DFT results

compound & symmetry & theory & result & experiment \\
\hline
In$_6$WO$_{12}$ & R$\bar{3}$ & r2SCAN+rVV10, harmonic & ratio of the lowest phonon gap's upper edge to its lower (1 if there is no gap) by r2SCAN 1.15; zero-point energy by r2SCAN 63.0 meV per atom; vibrational entropy at 298 K by r2SCAN 401 J/(mol K) & - \\
copper germanide (Cu$_3$Ge) & Fm$\bar{3}$m & r2SCAN & energy above hull 66 meV/atom; cohesive energy 3.82 eV/atom; states at Fermi level 0.22 per eV per atom; unenhanced Sommerfeld coefficient 2.08 mJ/(mol K²); density 8.78 g/cm³ & - \\
Sc$_2$Zr$_2$Co$_2$In$_5$ & P2/m & r2SCAN & energy above hull 0.0 meV/atom; cohesive energy 4.14 eV/atom; states at Fermi level 0.53 per eV per atom; unenhanced Sommerfeld coefficient 13.8 mJ/(mol K²); density 7.16 g/cm³ & - \\
Heusler Ru2NbGa & Fm-3m & r2SCAN & energy above hull 0.0 meV/atom; cohesive energy 6.05 eV/atom; states at Fermi level 0.04 per eV per atom; unenhanced Sommerfeld coefficient 0.40 mJ/(mol K²); density 10.38 g/cm³ & - \\
zinc-blende cadmium selenide (CdSe) & - & PBEsol & mean linear thermal expansion coefficient at 300 K 3.757 10⁻⁶/K; mean Grüneisen parameter at 300 K 0.418; heat capacity at constant pressure at 300 K 48.18 J/(mol K); entropy at 298.15 K 86.06 J/(mol K) & CdSe (P63mc): linear thermal expansion coefficient = 3.8 10⁻⁶/K (300 K), heat capacity = 49.4 J/(mol K) (298 K, experimental value quoted from handbooks); CdSe (hexagonal, P63mc): standard entropy = 83.3 J/(mol K) (298 K) \\
CePd2P2 & I4/mmm & r2SCAN & energy above hull 9 meV/atom; cohesive energy 4.85 eV/atom; states at Fermi level 0.33 per eV per atom; unenhanced Sommerfeld coefficient 3.95 mJ/(mol K²); density 8.03 g/cm³ & - \\
Fe2Ga8AlIn & I4/m & PBEsol+DMFT & electronic heat capacity coefficient γ 40.26 mJ/(mol K²) & - \\
V5Mn & Cmmm & r2SCAN & energy above hull 14 meV/atom; cohesive energy 4.49 eV/atom; states at Fermi level 1.03 per eV per atom; unenhanced Sommerfeld coefficient 14.58 mJ/(mol K²); density 6.57 g/cm³ & - \\
ZrTa$_2$Nb$_3$ & P4/mmm & r2SCAN & energy above hull 58 meV/atom; cohesive energy 6.76 eV/atom; states at Fermi level 1.54 per eV per atom; unenhanced Sommerfeld coefficient 21.84 mJ/(mol K²); density 10.76 g/cm³; formation energy with spin-orbit coupling 0.051 eV/atom & - \\
ZrAlC$_2$ & P4/mmm & r2SCAN & entropy at 298.15 K 80.28 J/(mol K) & - \\
Ca3InBi2N & Immm & r2SCAN+rVV10 & energy above hull 39 meV/atom; cohesive energy 3.62 eV/atom; states at Fermi level 0.10 per eV per atom; unenhanced Sommerfeld coefficient 1.61 mJ/(mol K²); density 6.22 g/cm³; formation energy with spin-orbit coupling -0.881 eV/atom & - \\
Hf$_2$Pd & I4/mmm & r2SCAN & lowest optical phonon at the zone centre (negative if imaginary) 112.4 cm⁻¹; mean linear thermal expansion coefficient at 300 K 10.29 10⁻⁶/K; mean Grüneisen parameter at 300 K 2.082; heat capacity at constant pressure at 300 K 75.63 J/(mol K); entropy at 298.15 K 127.56 J/(mol K) & - \\
CrIr$_2$Pd & R$\bar{3}$m & r2SCAN & energy above hull 109 meV/atom; cohesive energy 5.57 eV/atom; states at Fermi level 0.84 per eV per atom; unenhanced Sommerfeld coefficient 7.92 mJ/(mol K²); density 16.03 g/cm³; formation energy with spin-orbit coupling -0.114 eV/atom & - \\
TlScS$_2$ & P6$_3$/mmc & r2SCAN & vibrational entropy (50 K) 27.2 J/(mol K); vibrational entropy (100 K) 58.8 J/(mol K); vibrational entropy (200 K) 110.8 J/(mol K); vibrational entropy (298 K) 146.8 J/(mol K); vibrational entropy (600 K) 214.0 J/(mol K); vibrational entropy (1000 K) 264.4 J/(mol K) & - \\
Mg$_2$GeSiN$_4$ & Pc & a learned potential, harmonic, on a structure that the potential relaxed and DFT didn't & ratio of the lowest phonon gap's upper edge to its lower (1 if there is no gap) by a learned potential 1.03; zero-point energy by a learned potential 92.2 meV per atom; vibrational entropy at 298 K by a learned potential 97.6 J/(mol K) & - \\
InSn$_5$ & P$\bar{1}$ & r2SCAN & energy above hull 104 meV/atom; cohesive energy 3.01 eV/atom; states at Fermi level 0.44 per eV per atom; unenhanced Sommerfeld coefficient 6.24 mJ/(mol K²); density 7.18 g/cm³; formation energy with spin-orbit coupling 0.105 eV/atom & - \\